Calculated properties

- SiTe [Cmc21], +1.5% [001] uniaxial strain, lateral dimensions fixed: r²SCAN+rVV10 mean nearest-neighbour distance 2.463 angstrom, min. Te–1NN distance 2.541 angstrom, maximum distance from Te to its first-shell neighbors 2.541 angstrom
- NaGe3P3 [Pmc21], at the r2SCAN geometry: r²SCANh calculated band-gap energy 1.86 eV [experimental value: optical gap 2.06 eV (at an unstated temperature, by diffuse reflectance)]